[r2SCAN+rVV10] In2Se3 in C2/m, no. 12 (remark: without LO-TO splitting): top optical phonon = 213 cm⁻¹ [observed: In2Se3 (3-layer polytype, R3m): highest zone-centre phonon 250 cm⁻¹ (295 K, micro-Raman)]
[r²SCAN] Ag2HfB2O6 in C2/m, no. 12 (remark: has imaginary modes; without LO-TO splitting): top optical phonon = 1285 cm⁻¹
[HSE06] Mg4LaZn in P4/mmm (remark: without LO-TO splitting): top optical phonon = 242 cm⁻¹
[PBEsol] AlKO2 in Pna21, no. 33, on the lattice of AgAlO2 (remark: without LO-TO splitting): top optical phonon = 1064 cm⁻¹
[PET-OMat-S (machine-learned potential)] NbCo2B2 in I4/mmm (remark: without LO-TO splitting): top optical phonon = 598 cm⁻¹
[MACE-MPA-0 (machine-learned potential)] Nb2Ti2B3 in R-3m, no. 166 (remark: without LO-TO splitting): top optical phonon = 566 cm⁻¹
[PET-OMAD-S (machine-learned potential)] WSe3 in Pm-3m, no. 221, +0.8% biaxial strain in the (001) plane (remark: without LO-TO splitting): top optical phonon = 252 cm⁻¹
[r²SCAN] GaNbCo2 in Fm-3m, no. 225 (remark: without LO-TO splitting): top optical phonon = 224 cm⁻¹
[r²SCAN] WMnZn2N4 in I-42m, no. 121 (remark: without LO-TO splitting): top optical phonon = 868 cm⁻¹
[r²SCAN] EuKPO4 in Pnma, no. 62 (remark: has imaginary modes; without LO-TO splitting): top optical phonon = 1082 cm⁻¹
[r2SCAN+rVV10] rock-salt CaSe (remark: without LO-TO splitting): top optical phonon = 186 cm⁻¹ [observed: highest zone-centre phonon 168 cm⁻¹ (single crystal, infrared reflection)]
[PBEsol] InTl2KBr4 in P2/m, no. 10 (remark: without LO-TO splitting): top optical phonon = 118 cm⁻¹
[SevenNet-l3i5 (machine-learned potential)] Au5In in P-62m (remark: without LO-TO splitting): top optical phonon = 117 cm⁻¹
[r²SCAN] CaGe2NbO7 in C2 (remark: without LO-TO splitting): top optical phonon = 874 cm⁻¹
[PET-OMAD-S (machine-learned potential)] Tl4As3Bi in P-43m, no. 215 (remark: without LO-TO splitting): top optical phonon = 170 cm⁻¹
[r²SCAN] melanothallite (Cu2OCl2) (remark: without LO-TO splitting): top optical phonon = 560 cm⁻¹
[MACE-MPA-0 (machine-learned potential)] NbHfLaO6 in P312, no. 149 (remark: without LO-TO splitting): top optical phonon = 684 cm⁻¹
[PBEsol] AlTaF6 in Fm-3m, no. 225 (remark: without LO-TO splitting): top optical phonon = 669 cm⁻¹
[r2SCAN+rVV10] PdH2S4O14 in P21/c, no. 14 (remark: without LO-TO splitting): top optical phonon = 2958 cm⁻¹
[r2SCAN+rVV10] Hg3AsS4Cl in P63mc, no. 186 (remark: without LO-TO splitting): top optical phonon = 384 cm⁻¹
[PET-OMAD-S+D3(BJ) (machine-learned potential)] Sc4SeSTe4 in Pm (remark: without LO-TO splitting): top optical phonon = 305 cm⁻¹
[PBEsol] SnZn2SiO6 in R3, no. 146, +3.6% biaxial strain in the (11-20) plane (remark: without LO-TO splitting): top optical phonon = 702 cm⁻¹
[r2SCAN+rVV10] In6Se3S2 in R-3m (remark: without LO-TO splitting): top optical phonon = 210 cm⁻¹
[PBEsol] Sc2Se3 in Immm, no. 71 (remark: without LO-TO splitting): top optical phonon = 277 cm⁻¹
[PBEsol] MnMoNbTa in F-43m, no. 216 (remark: without LO-TO splitting): top optical phonon = 243 cm⁻¹
[PBEsol] coesite (SiO2) (remark: without LO-TO splitting): top optical phonon = 1195 cm⁻¹ [observed: SiO2 (P42/mnm): highest zone-centre phonon 966.2 cm⁻¹ (Raman)]
[HSE06] BaMgCd in P-6m2, on the lattice of BaMgAg (remark: without LO-TO splitting): top optical phonon = 210 cm⁻¹
[r²SCAN] YbGa in Pm-3m (remark: without LO-TO splitting): top optical phonon = 135 cm⁻¹
[AM05] L12 Pd3Ti, +1.5% biaxial strain in the (111) plane (remark: without LO-TO splitting): top optical phonon = 216 cm⁻¹
[MACE-MPA-0 (machine-learned potential)] Ga4Co5Ge in P4/mmm, no. 123 (remark: without LO-TO splitting): top optical phonon = 236 cm⁻¹
[PBEsol] PtNi2CuGa4 in P4mm (remark: without LO-TO splitting): top optical phonon = 225 cm⁻¹
[PET-OMat-S+D3(BJ) (machine-learned potential)] GaIn2TeSe2 in Cm, no. 8 (remark: without LO-TO splitting): top optical phonon = 247 cm⁻¹